DFT results

Within PET-OMat-S (machine-learned potential), In4AlP5 (space group I-4m2) is found to have a single-crystal elastic constant C44 of 45.10 GPa, a ν_H of 0.270, a Vickers hardness (empirical model) of 5.132 GPa, a polycrystalline longitudinal sound velocity of 5.051 km s⁻¹, a transverse wave speed c_T in a polycrystalline solid of 2.835 km s⁻¹ and a Θ_D (elastic) of 320.5 K. Ba2YNbO6 (BYNO) (space group Fm-3m) was studied in r²SCAN, where its calculated E_g^dir equals 3.53 eV. Experiment gives it a band gap of 3.8 eV (powder, diffuse reflectance). Within r²SCAN, Na5BiO5 (space group C2/m) is found to have an avg. Bader charge (Na) of 0.85 e, an avg. Bader charge (Bi) of 2.46 e and an avg. Bader charge (O) of -1.35 e. Aluminum on the nitrogen site in ScAlN2 (space group Pmc21) (Wyckoff site 2a, x = 0, y = 0.18, z = 0.56) was studied in r²SCAN with HSE06 band edges (remark: further charges may be stable), where its emission bandwidth at 300 K for hole capture by a center of charge +2 equals 0.51 eV. Within r²SCAN+rVV10 with HSE06 band edges, PrSF (001) [P4/nmm] contacted by MgAu (111) [Pm-3m] (remark: this method failed a lab check: a barrier's change between two metals on one substrate; 4f levels left out) is found to have an electron injection barrier of -0.317 eV and a hole injection barrier of 2.39 eV. Na4BaPd3F12 (space group Im-3) was studied in r²SCAN shifted to the HSE06 gap, where its direct absorption onset at α = 10 μm⁻¹ equals 3.94 eV, its coefficient of direct absorption for 589 nm light equals 0.00 per μm and its limiting efficiency of a 0.5-micrometre-thick solar cell based on the direct absorption spectrum equals 0.2 %. Within r²SCAN, Ti3Nb2C4 (space group C2/m) is found to have a CIE L* of 76, an a* of 0.00, a CIELAB b* (+ yellow, − blue) of 4 and a CIELAB chroma C* of 4. Within r²SCAN shifted to the HSE06 gap, NaAcMo2O8 (space group I-4) is found to have a RI at 589 nm (polarization ⊥ c) of 2.07 and a real part of the refractive index for E ∥ c at 589 nm of 2.02.